Simulation summary

[PET-OMAD-S (machine-learned potential)] rhombohedral GeN2Zn (space group R3m, #160): cell volume per atom = 11.5 Å^3/atom; vs measured: GeN2Zn (Pna21): volume 11.40 Å³/atom (diffraction)